Simulation summary

- CrNiTe₄ (P2/m, monoclinic): r2SCAN+rVV10 layer thickness between outermost nuclei 3.18 Å, layer spacing in the crystal 5.65 Å, shortest contact between layers 3.47 Å
- LiCsTeO₄ (F4̄3m, cubic): SevenNet-l3i5 (machine-learned potential) lowest optical phonon at the zone centre (negative if imaginary) -99.58 cm⁻¹
- ZnO (P3m1, trigonal): PET-MAD-S 1.6 (machine-learned potential) volume 11.8 Å³ per atom [experimental value: ZnO (P63mc): volume = 11.90 Å³/atom (298 K, diffraction)]
- ZnTi₄Ge₇ (I4̄m2, tetragonal): r2SCAN permittivity at 633 nm (ε1) 12, permittivity at 633 nm (ε2) 26
- Nb₃Si₂ (P4/mbm, tetragonal): r2SCAN+rVV10 density 7.05 g/cm³, energy above competing phases 16 meV/atom, cohesive energy 6.71 eV/atom, states at Fermi level 0.66 per eV per atom
- alpha-BeO, [0001]–[11̄00] shear strain: +3.6%: r2SCANh computed band gap 9.35 eV [experimental value: unstrained BeO (P63mc): band gap = 10.5 eV (300 K, average over anisotropy)]
- SrBi2O4 (P21/m): HSE06 computed band gap 2.18 eV
- Ag2SnAsTe4 (P2/m): r2SCAN+rVV10 band centre from the Fermi level (filled shells, As 4s) -10.86 eV, electrons per atom (filled shells, As 4p) 3.0, band centre from the Fermi level (filled shells, As 4p) -3.92 eV, electrons per atom (filled shells, Te 5s) 1.8, band centre from the Fermi level (filled shells, Te 5s) -11.48 eV, electrons per atom (filled shells, Te 5p) 4.3